DFT results

With PBE0@PBE, we obtain for a sheet of NbSeSCl2 a calculated Eg^dir of 3.042 eV.

With HSE06@PBE, we obtain for Ca2AsBr (space group R-3m) a calculated Eg^dir of 2.259 eV.

Experiment gives unstrained InSe (rhombohedral, R3m) a smallest direct gap of 1.35 eV. With PBE+D3, we obtain for monoclinic InSe (+1.5% axial strain in the [010] direction) a calculated Eg^dir of 1.003 eV.

With DFT (PBEsol), we obtain for InAl₂N₃ (space group I4̄m2, tetragonal) a calculated Eg^dir of 1.721 eV.

Experiment gives Ga0.5Al1.5O3 (alloy, R-3c) a band gap of 7.88 eV (film, XPS energy-loss onset). Calculations on ordered Ga₀.₅Al₁.₅O₃ (space group R3̄, rhombohedral) with GW (G₀W₀@PBE) yield a calculated Eg^dir of 7.574 eV.

Experiment gives Cs2SnBrI5 (alloy, Fm-3m) an optical gap of 1.38 eV (film, UV-vis-NIR absorption edge). Calculations on Cs₂SnBrI₅ (space group I4mm, tetragonal) (biaxially strained by +2.4% in the (001) plane, cell otherwise fixed) with DFT (PBE) yield a calculated Eg^dir of 0.311 eV.

In the lab, unstrained SiC (cubic, F-43m) shows a smallest direct gap of 6.0 eV (300 K). With DFT (PBEsol), we obtain for 2H-SiC (space group P63mc) (+1.6% biaxial strain in the (0001) plane, other dimensions held) a calculated Eg^dir of 3.659 eV.

Calculations on the (110) surface of YSc3InN5 (space group I4mm) (6.9 Å film) with HSE06+D3(BJ) yield a calculated Eg^dir of 1.957 eV.

Calculations on GePbC₂ (space group P4̄m2, tetragonal) with WC yield a calculated Eg^dir of 0.396 eV.

In the lab, SnS2 (P-3m1) shows a smallest direct gap of 2.88 eV (optical measurement). Calculations on 2H-SnS2 (space group P-3m1) with r2SCAN0 yield a calculated Eg^dir of 3.568 eV.

Calculations on InOBr (space group Pmmn) with r2SCAN+rVV10 yield a calculated Eg^dir of 2.727 eV.

With GLLB-SC, we obtain for B3N2As (space group I-4m2) (-0.8% biaxial strain in the (001) plane) a calculated Eg^dir of 1.500 eV.

With PBE0@PBE, we obtain for Cd₂ZnS₂Se (space group P3m1, trigonal) a calculated Eg^dir of 2.212 eV.

Experiment gives GaAl2N3 (alloy, P63mc) a band gap of 4.87 eV (film, optical transmittance and reflectance). Calculations on GaAl2N3 (space group I4/mmm) with GW (G₀W₀@PBE) yield a calculated Eg^dir of 4.923 eV.

With GW (G₀W₀@PBE), we obtain for LiPN₂ (space group I4̄2d, tetragonal) a calculated Eg^dir of 6.192 eV.

When BaCu2S2 (α, Pnma) is measured, the band gap is 2.3 eV. Calculations on BaCu₂S₂ (space group I4/mmm, tetragonal) with DFT (PBEsol) yield a calculated Eg^dir of 0.341 eV.

Calculations on LuScInN3 (space group I4mm) with HSEsol yield a calculated Eg^dir of 1.517 eV.

Calculations on CaZnSeTe (space group R3m) (at 3 GPa) with DFT (PBEsol) yield a calculated Eg^dir of 1.350 eV.

Measurements on unstrained SiO2 (P42/mnm) find an optical gap of 8.75 eV (single crystal, 290 K, optical absorption threshold). With RPBE, we obtain for rutile-type SiO₂ (-2% axial strain in the [110] direction) a calculated Eg^dir of 5.566 eV.

Calculations on an atomically thin sheet of Sn₃SeS₅ with DFT (PBE) yield a calculated Eg^dir of 1.719 eV.

With GW (G₀W₀@PBEsol), we obtain for MgZn₂Te₃ (space group P3m1, trigonal) a calculated Eg^dir of 2.253 eV.

Measurements on BaZr0.5Sn0.5O3 (alloy, Pm-3m) find a band gap of 4.2 eV (UV-vis diffuse reflectance at room temperature). Calculations on Ba₂ZrSnO₆ (space group P4/mmm, tetragonal) with HSE06@PBE yield a calculated Eg^dir of 4.883 eV.

With revTPSS, we obtain for ordered Sc₀.₅Ga₀.₅N (space group P3m1, trigonal) a calculated Eg^dir of 2.002 eV.

Experimentally, ScCuS2 (P3m1) has a smallest direct gap of 2.3 eV (optical absorption). With PBE0, we obtain for ScCuS₂ (space group P3m1, trigonal) a calculated Eg^dir of 3.375 eV.